Simulation summary

r2SCAN shifted to the HSE06 gap run on C6 F1 Li3 N6 O6 Sr2 (#176) finished: ordinary index no at 589 nm (E ⊥ c) = 1.93, refractive index n in the crystallographic c direction at λ = 589 nm = 1.60
r2SCAN run on PbHfSi2O7 (C2) finished: calculated lowest direct energy gap with spin–orbit effects = 3.81 eV
r2SCAN run on hcp Ir (P63/mmc) finished: shear modulus G = 151 GPa, Young's modulus (Y) = 400 GPa, Poisson's ratio ν = 0.32, ρ = 22.4 g/cm3, modulus of hydrostatic compression = 376 GPa, elastic anisotropy index Aᵁ = 0.78 [experimental value: Ir (Fm-3m): Poisson's ratio = 0.26; Ir (fcc, Fm-3m): shear modulus = 210 GPa, Young's modulus = 515 GPa, density = 22420 kg/m³ (290 K), bulk modulus = 360 GPa]
r2SCAN run on TaVWRu (F-43m) finished: electronic density of states N(EF) with SO coupling = 0.29 per eV per atom, cohesive energy including spin-orbit coupling = 6.69 eV atom⁻¹